Simulation summary

- TiVO4 (#65): r²SCAN+U largest atomic moment 0.83 μB, magnetisation 0.00 T, lead of parallel spins over the best other order -2 meV per magnetic atom
- Ruddlesden-Popper Sr3Fe2O6: HSE06 largest atomic moment 3.77 μB, magnetisation 0.00 T, lead of parallel spins over the best other order -185 meV per magnetic atom
- CoSnO4 (Pbcn): r²SCAN+U largest atomic moment 0.92 μB, magnetisation 0.00 T, lead of parallel spins over the best other order -5 meV per magnetic atom
- MgNi2Bi (#143): r²SCAN+rVV10 (remark: the magnetic order is undecided) largest atomic moment 0.75 μB, magnetisation 0.10 T, size of the spin polarisation at Fermi level 31 %, lead of parallel spins over the best other order 0.0 meV per magnetic atom
- Be35MoO36 (P3m1): r²SCAN largest atomic moment 1.87 μB, magnetisation 0.09 T
- CoV3O8 (Iba2): r²SCAN+U (remark: the magnetic order is undecided) largest atomic moment 2.56 μB, magnetisation 0.00 T, lead of parallel spins over the best other order 0.0 meV per magnetic atom; vs experiment: CoV3O8 (alpha, orthorhombic Ibam): ordered moment 3.53 μB (for Co, 5 K, single crystal neutron diffraction)
- TiMn (#221): r²SCAN (remark: the magnetic order is undecided) largest atomic moment 2.53 μB, magnetisation 0.40 T, size of the spin polarisation at Fermi level 76 %, lead of parallel spins over the best other order 1 meV per magnetic atom
- Gd2H4S (#166): r²SCAN largest atomic moment 6.83 μB, magnetisation 0.00 T, lead of parallel spins over the best other order -6 meV per magnetic atom
- α-copper pyrovanadate: r²SCAN+U largest atomic moment 0.71 μB, magnetisation 0.00 T, lead of parallel spins over the best other order -3 meV per magnetic atom; vs experiment: ordered moment 0.84 μB (for Cu, 5 K, neutron powder diffraction)
- Ag20Bi3PdF32 (#121): r²SCAN (remark: the magnetic order is undecided) largest atomic moment 1.65 μB, magnetisation 0.04 T, lead of parallel spins over the best other order 0.0 meV per magnetic atom
- K2MnV2O7 (#113): r²SCAN+U largest atomic moment 4.01 μB, magnetisation 0.00 T, lead of parallel spins over the best other order -1 meV per magnetic atom
- Pt15MoSe16 (Fmm2): r²SCAN (remark: the magnetic order is undecided) largest atomic moment 2.46 μB, magnetisation 0.00 T, lead of parallel spins over the best other order -2 meV per magnetic atom
- Fe2AlMoO6 (#146): HSE06 largest atomic moment 3.90 μB, magnetisation 0.82 T
- La2Fe4Ge3Si (Amm2): r²SCAN largest atomic moment 2.81 μB, magnetisation 0.70 T, size of the spin polarisation at Fermi level 40 %, lead of parallel spins over the best other order 7 meV per magnetic atom
- CoRu3 (#164): r²SCAN (remark: the magnetic order is undecided) largest atomic moment 2.00 μB, magnetisation 0.41 T, size of the spin polarisation at Fermi level 23 %, lead of parallel spins over the best other order 0.0 meV per magnetic atom
- ZnMo2O4 (#62): r²SCAN+U largest atomic moment 1.75 μB, magnetisation 0.00 T, lead of parallel spins over the best other order -68 meV per magnetic atom